DFT results

Crystal  Symmetry  System  Functional  V/N [A^3/atom]  expt.
intermetallic AuCuIn2Bi4  P3m1, no. 156  -  PET-OMat-S (machine-learned potential)  28.5  -
Rb3Ba7Ni5Ir5O30  P3m1, no. 156  -  r2SCAN  13.5  -
intermetallic ThIn3  Pm-3m, no. 221  -  r2SCAN  26.4  volume = 30.51 Å³/atom (diffraction)
Cu2ScAlCl8  C2  -  PBEsol+D3(BJ)-ATM  22.9  -
intermetallic W2Co3Ag3  Amm2, no. 38  under an applied pressure of 7.5 GPa  r2SCAN  13.8  -
SrFeRhAs2  F222  I-4m2 order  PET-OMat-S (machine-learned potential)  19.5  -
Ba2AcSbO6  C2/m  -  r2SCAN  16.8  -
intermetallic MgAg2Al2  P-1, no. 2  -  r2SCAN  17.4  -